Simulation summary

* Ca3Pb [Pm-3m]: WC (remark: doubtful: it includes the strain energy of another functional's geometry) energy of mixing from Ca and Pb in the Fm-3m structure -436.1 meV/atom
* Ga3P2As [I-4m2]: HSE06@PBE theoretical band gap 2.10 eV
* Ca3MoO6 [P21/c]: hybrid DFT (HSE06) formation energy -2.71 eV/atom
* trigonal Cd2Cl3Br [#156], Se_Br, 1-in-4 replacement: r2SCAN+D3(BJ) (remark: doubtful: it includes the strain energy of another functional's geometry) substitution energy 2.51 eV
* hexagonal LiBC [#194], ε_[1-100] = +1%, uniaxial: DFT-PBEsol lattice constant a 2.759 Å, lattice constant c 6.944 Å, density 2.172 g/cm³, mean distance to the nearest neighbour 1.839 Å, shortest distance from B to its first shell of neighbours 1.584 Å, longest distance from B to its first shell of neighbours 1.596 Å [observed: unstrained LiBC (P63/mmc): a = 2.75, c = 7.054 Å (Rietveld refinement of powder diffraction)]
* monoclinic NaSrTi2VSiO10 [#5]: G0W0 from r2SCAN least direct gap by G0W0 from r2SCAN 5.05 eV, excess of the least direct gap over the band gap by G0W0 from r2SCAN 0.17 eV
* rhombohedral VNbCB [#160], at the lattice parameters of VNbCN: DFT-PBE density of states within about 0.2 eV of the Fermi level 0.453 states/eV per atom, mean Fermi velocity 3.829 10⁵ m/s
* monoclinic TaSnTe4 [#10], freestanding sheet, layer number N = 1: PBE+D3(BJ) cleavage energy 0.51 J/m2
* CaMgGeO4 [Pnma]: r2SCAN+rVV10 density 3.77 g/cm³, energy above competing phases 5 meV/atom, cohesive energy 5.52 eV/atom
* Heusler ScPt2Sn: DFT-PBEsol volume 17.4 Å³/atom [observed: volume = 17.28 Å³/atom (diffraction)]
* orthorhombic CaCuO2 [#38]: rev-vdW-DF2 formation energy -1.93 eV/atom
* cubic KClO4 [F-43m]: DFT (r2SCAN) electronic permittivity by r2SCAN 2.04
* tetragonal Zr3SiO8 [#121]: DFT (r2SCAN) largest coupling of a longitudinal thickness vibration 11.6 %, largest longitudinal piezoelectric stress coefficient 2.62 C/m², largest transverse coefficient e31,f of a clamped film 9.97 C/m², largest harvesting figure e31,f²/ε 161.8 GPa, hydrostatic piezoelectric coefficient 0.0 pC/N, largest coupling of a shear thickness vibration 85.4 %
* hcp Zn, pressurized to 15 GPa: DFT-PBEsol resistivity at 300 K 3.2 μΩ cm [observed: Zn (P63/mmc) at ambient pressure: resistivity = 5.92 μΩ cm (298 K, conductivity)]
* tetragonal KIr2As2 [#139]: r2SCAN+rVV10 magnetic moment 0.00 μB/atom
* tetragonal NbBO4 [#141]: DFT (r2SCAN) density 5.23 g/cm³, energy above competing phases -53 meV/atom, cohesive energy 6.80 eV/atom [observed: density = 5.27 g/cm³ (zircon type, X-ray density)]